Calculated properties

## tetragonal NaRb2SbO4 in I-4, no. 82
HSE06 hybrid DFT results
calculated band gap: 4.44 eV

## GdSi2/Si(110) interface
r2SCAN with HSE06 band edges results
remark: this method failed its lab check; 4f levels left out
Schottky barrier Φ_n: 0.76 eV
Schottky barrier Φ_p: 0.35 eV
observed: GdSi2 on Si: Schottky barrier for electrons = 0.37 eV (n-type Si), Schottky barrier for holes = 0.67 eV (single crystal, film, (100) face, epitaxial orthorhombic GdSi2)

## Mg(10-11)/Ca2Si(001)
r2SCAN+rVV10 results
shortest distance across the interface: 2.81 Å
interface dipole barrier: 1.49 eV

## rock-salt CaO in Fm-3m
PET-OMAD-S (machine-learned potential) results
VRH shear modulus G: 76.16 GPa
Hill-averaged Young's modulus: 185.6 GPa
C11: 217.8 GPa
C12: 55.89 GPa
C44: 73.12 GPa
polycrystalline Poisson's ratio ν (Hill average): 0.218
observed: shear modulus = 81.4 GPa (rock salt, 298 K, Hill average of single-crystal constants, ultrasonic pulse), Young's modulus = 181 GPa (polycrystal, 273 K), C11 = 224 GPa (lime, single crystal, 298 K), C12 = 62 GPa (200 K), C44 = 81 GPa (single crystal, single-crystal ultrasonics), Poisson's ratio = 0.21 (polycrystal, 298 K)